First-principles data

At the r²SCAN+rVV10 level, amorphous Ge23Se46S31 (remark: a learned potential made the glass) shows a vibrational entropy at 300 K of 4.44 k_B per atom and a zero-point energy of 34.1 meV/atom.
According to DFT (r2SCAN), cubic MnNiRuGa (space group F-43m) has an energy above hull of 22 meV/atom, a cohesive energy of 4.60 eV/atom, a states at Fermi level of 0.30 per eV per atom, an unenhanced Sommerfeld coefficient of 2.80 mJ/(mol K²) and a density of 9.25 g/cm³.
At the DFT (r2SCAN) level, cubic Au2HfAl (space group Fm-3m) shows an energy above hull of 49 meV/atom, a cohesive energy of 4.72 eV/atom, a states at Fermi level of 0.26 per eV per atom, an unenhanced Sommerfeld coefficient of 2.44 mJ/(mol K²), a density of 14.02 g/cm³ and a formation energy with spin-orbit coupling of -0.551 eV/atom.
At the DFT (r2SCAN) level, hexagonal HfCuGa (space group P-6m2) shows an energy above hull of 18 meV/atom, a cohesive energy of 4.81 eV/atom, a states at Fermi level of 0.20 per eV per atom, an unenhanced Sommerfeld coefficient of 1.44 mJ/(mol K²), a density of 10.75 g/cm³ and a formation energy with spin-orbit coupling of -0.448 eV/atom.
According to DFT (r2SCAN), AuCu3-type YSn3 (space group Pm-3m) has an energy above hull of 82 meV/atom, a cohesive energy of 3.87 eV/atom, a states at Fermi level of 0.60 per eV per atom, an unenhanced Sommerfeld coefficient of 5.68 mJ/(mol K²), a density of 7.14 g/cm³ and a formation energy with spin-orbit coupling of -0.397 eV/atom. In experiments on YSn3 (Pm-3m), the formation enthalpy is -209.2 kJ/mol (calorimetry).
At the PBEsol+DMFT level, monoclinic Fe3Al4 (space group C2/m) shows an electronic heat capacity coefficient γ of 66.514 mJ/(mol K²).
According to DFT (r2SCAN), UOsB4 (space group Cmmm) has an energy above hull of 0.0 meV/atom, a cohesive energy of 6.92 eV/atom, a states at Fermi level of 0.45 per eV per atom, an unenhanced Sommerfeld coefficient of 6.36 mJ/(mol K²), a density of 12.7 g/cm³ and a formation energy with spin-orbit coupling of -0.549 eV/atom.
According to DFT (r2SCAN), BaGe2 (space group Pnma) has an isochoric heat capacity (50 K) of 37.5 J/(mol K), an isochoric heat capacity (100 K) of 57.9 J/(mol K), an isochoric heat capacity (200 K) of 69.3 J/(mol K), an isochoric heat capacity (298 K) of 72.3 J/(mol K), an isochoric heat capacity (600 K) of 74.1 J/(mol K) and an isochoric heat capacity (1000 K) of 74.7 J/(mol K).
According to r²SCAN+rVV10, RhV2S6 (space group C2/m) has an energy above hull of 147 meV/atom, a cohesive energy of 4.57 eV/atom, a states at Fermi level of 0.39 per eV per atom, an unenhanced Sommerfeld coefficient of 8.28 mJ/(mol K²) and a density of 4.25 g/cm³.
According to r²SCAN+U, orthorhombic CuRh3O6 (space group Cmmm) has an energy above hull of 71 meV/atom, a states at Fermi level of 0.43 per eV per atom, an unenhanced Sommerfeld coefficient of 10.1 mJ/(mol K²) and a density of 7.15 g/cm³.
According to DFT (r2SCAN), YIrSn (space group P-62m) has an energy above hull of 0.0 meV/atom, a cohesive energy of 5.75 eV/atom, a states at Fermi level of 0.67 per eV per atom, an unenhanced Sommerfeld coefficient of 4.71 mJ/(mol K²), a density of 10.5 g/cm³ and a formation energy with spin-orbit coupling of -0.900 eV/atom.
At the DFT (r2SCAN) level, Ba5Au4In (space group P4/mmm) shows an energy above hull of 36 meV/atom, a cohesive energy of 3.34 eV/atom, a states at Fermi level of 0.79 per eV per atom, an unenhanced Sommerfeld coefficient of 18.6 mJ/(mol K²), a density of 7.99 g/cm³ and a formation energy with spin-orbit coupling of -0.698 eV/atom.
At the PBEsol+DMFT level, TaWIr3Co3 (space group Amm2) shows an electronic heat capacity coefficient γ of 20.112 mJ/(mol K²).
At the DFT (r2SCAN) level, tetragonal scheelite bismuth vanadium tetraoxide (BiVO4) shows a vibrational entropy (50 K) of 16.2 J/(mol K), a vibrational entropy (100 K) of 45.6 J/(mol K), a vibrational entropy (200 K) of 99.0 J/(mol K), a vibrational entropy (298 K) of 141.0 J/(mol K), a vibrational entropy (600 K) of 230.4 J/(mol K) and a vibrational entropy (1000 K) of 303.6 J/(mol K).
According to DFT (r2SCAN), tetragonal Nb2MoCo (space group P4/mmm) has an energy above hull of 29 meV/atom, a cohesive energy of 5.91 eV/atom, a states at Fermi level of 0.58 per eV per atom, an unenhanced Sommerfeld coefficient of 5.48 mJ/(mol K²) and a density of 9.01 g/cm³.
At the DFT (r2SCAN) level, orthorhombic Al5O6(BO3) (space group Cmc21) shows a vibrational entropy (50 K) of 4 J/(mol K), a vibrational entropy (100 K) of 26 J/(mol K), a vibrational entropy (200 K) of 98 J/(mol K), a vibrational entropy (298 K) of 174 J/(mol K), a vibrational entropy (600 K) of 368 J/(mol K) and a vibrational entropy (1000 K) of 540 J/(mol K).
At the PET-OMAD-S (machine-learned potential) level, Pd2P (space group Fm-3m) shows a lowest optical phonon at the zone centre (negative if imaginary) of 171.3 cm⁻¹, a mean linear thermal expansion coefficient at 300 K of 11.76 10⁻⁶/K, a mean Grüneisen parameter at 300 K of 2.495, a heat capacity at constant pressure at 300 K of 71.67 J/(mol K) and an entropy at 298.15 K of 101.64 J/(mol K).
According to DFT (r2SCAN), orthorhombic GdRuCu (space group Imma) has an energy above hull of 0.0 meV/atom, a cohesive energy of 4.98 eV/atom, a states at Fermi level of 0.65 per eV per atom, an unenhanced Sommerfeld coefficient of 4.62 mJ/(mol K²) and a density of 10.4 g/cm³.
According to DFT (r2SCAN), monoclinic ScMn7Fe5 (space group Cm) has an energy above hull of 69 meV/atom, a cohesive energy of 3.81 eV/atom, a states at Fermi level of 0.59 per eV per atom, an unenhanced Sommerfeld coefficient of 18.2 mJ/(mol K²) and a density of 6.55 g/cm³.
At the DFT (r2SCAN) level, orthorhombic Sc2InN (space group Cmcm) shows an energy above hull of 80 meV/atom, a cohesive energy of 5.10 eV/atom, a states at Fermi level of 0.34 per eV per atom, an unenhanced Sommerfeld coefficient of 3.20 mJ/(mol K²) and a density of 5.39 g/cm³.
At the PET-OMat, harmonic, on a structure that the potential relaxed and DFT didn't level, Sr3Nb2CS4 (space group C2/c) shows a ratio of the lowest phonon gap's upper edge to its lower (1 if there is no gap) by a learned potential of 1.34, a zero-point energy by a learned potential of 38.9 meV per atom and a vibrational entropy at 298 K by a learned potential of 311 J/(mol K).
At the DFT (r2SCAN) level, tetragonal MnPd3Au12 (space group P4/mmm) shows an energy above hull of 21 meV/atom, a cohesive energy of 3.66 eV/atom, a states at Fermi level of 0.35 per eV per atom, an unenhanced Sommerfeld coefficient of 13.3 mJ/(mol K²), a density of 16.84 g/cm³ and a formation energy with spin-orbit coupling of -0.128 eV/atom.
According to DFT (r2SCAN), glassy Nb25Ni25Ti25Zr25 (remark: a learned potential made the glass) has a vibrational entropy at 300 K of 4.25 k_B per atom and a zero-point energy of 29.2 meV/atom.
At the DFT (r2SCAN) level, tetragonal TiRh3Ga2 (space group P4/mmm) shows an energy above hull of 92 meV/atom, a cohesive energy of 5.23 eV/atom, a states at Fermi level of 0.45 per eV per atom, an unenhanced Sommerfeld coefficient of 6.42 mJ/(mol K²) and a density of 9.85 g/cm³.